{"formula": "Ag1 Al2 Au1 O4", "sg": "#187", "case": "+3% uniaxial strain along [0001], other dimensions held", "xc": "r2SCAN+D3(BJ)", "computed smallest direct gap [eV]": 2.221}
{"formula": "Ni1 Pt2", "sg": "#141", "xc": "r²SCAN", "magnetisation [T]": 0.45, "spin polarisation at Fermi level [%]": -50}
{"formula": "Nb2 O8 Zn1 Zr1", "sg": "#3", "case": "O-site vacancy, site 2e at 0.28 0.8 0.81, in the growth that favours it most", "xc": "r2SCAN with HSE06 band edges", "remark": "further charges may be stable", "formation energy with Fermi level in mid gap [eV]": -0.54}
{"formula": "C1 La2 Mn1 Mo1 Si2", "sg": "#8", "xc": "r²SCAN", "nearest neighbours (Mo–C) [Å]": 1.92, "nearest neighbours (Mn–C) [Å]": 2.01, "nearest neighbours (Mn–Si) [Å]": 2.48, "nearest neighbours (La–C) [Å]": 2.76}
{"formula": "Ba3Zn4Ga2", "sg": "C2/m", "xc": "r²SCAN", "bulk modulus [GPa]": 35}
{"formula": "Al9 Sr5", "sg": "#166", "xc": "r²SCAN", "highest mode slope [cm-1/GPa]": 9.6, "highest mode Gruneisen parameter": 1.34, "least Gruneisen parameter of modes from 50 cm-1": 0.8, "bulk modulus [GPa]": 46}
{"formula": "Sb2Te3", "sg": "C2/m", "xc": "r2SCAN+SOC", "remark": "The undoped crystal's own electrons and holes change the coefficient by 10 μV/K or more up to 10¹⁹ per cm³ at 600 K and up to 10²⁰ at 900 K, and the second set's often at heavier doping and lower temperature too. Those values, of which some even have their sign reversed, hang on the gap, and on giving electrons and holes the same relaxation time. r2SCAN usually makes a gap too narrow. HSE06 gives these bands a gap of 0.38 eV", "undoped Seebeck coefficient (300 K) [μV/K]": -3, "undoped Seebeck coefficient (600 K) [μV/K]": -39, "undoped Seebeck coefficient (900 K) [μV/K]": -44}
{"formula": "Hf2 Zn3", "sg": "#63", "case": "(001) surface", "xc": "r²SCAN", "work function [eV]": 4.35}
{"formula": "β-SrCN2", "case": "N self-interstitial, in the growth that favours it most", "xc": "r2SCAN with HSE06 band edges", "formation energy with Fermi level in mid gap [eV]": 4.55}
{"formula": "beta-NiGa", "xc": "AM05", "lattice constant a [Å]": 2.871, "experiment": "a = 2.879 Å (β, CsCl type)"}
{"formula": "YbPdPtPb", "sg": "P4/mmm", "case": "2 + 2 superlattice", "xc": "rVV10+SOC", "formation energy [eV per atom]": -0.51}
{"formula": "α-RbN3", "case": "hole-type charge carriers", "xc": "r2SCAN+SOC", "highest power factor over relaxation time (300 K) [×10¹⁰ W/(m K² s)]": 10, "highest power factor over relaxation time (600 K) [×10¹⁰ W/(m K² s)]": 19, "highest power factor over relaxation time (900 K) [×10¹⁰ W/(m K² s)]": 21}
{"formula": "FeB-type ZrSi", "xc": "r²SCAN", "mean Bader basin volume (Zr) [Å³]": 15.0, "mean Bader basin volume (Si) [Å³]": 20.3}
{"formula": "C5H7O2Tl", "sg": "#45", "case": "hole-type charge carriers", "xc": "r2SCAN+SOC", "remark": "The holes are so heavy that they may hop rather than move in bands, which the calculation assumes", "highest power factor over relaxation time (300 K) [×10¹⁰ W/(m K² s)]": 7.6, "highest power factor over relaxation time (600 K) [×10¹⁰ W/(m K² s)]": 9.2, "highest power factor over relaxation time (900 K) [×10¹⁰ W/(m K² s)]": 9.0}
{"formula": "Co1 Si2 Y4", "sg": "#6", "xc": "r²SCAN", "density [g/cm³]": 4.84, "energy above competing phases [meV/atom]": 37, "cohesive energy [eV/atom]": 4.95, "states at Fermi level [per eV per atom]": 0.51}
{"formula": "Cl2 K5 Na1 O12 S4", "sg": "#128", "xc": "r²SCAN", "volume [Å³ per atom]": 17.4, "experiment": "volume 17.61 Å³/atom (diffraction)"}